First-principles data

Experimentally, HfO2 (P21/c) has a volume of 11.53 Å³/atom (diffraction). According to r2SCANh, monoclinic hafnium(IV) oxide has a volume of 11.5 Å³/atom. According to DFT-r2SCAN, orthorhombic Al2Au5Y (Immm) has a volume of 19.1 Å³/atom.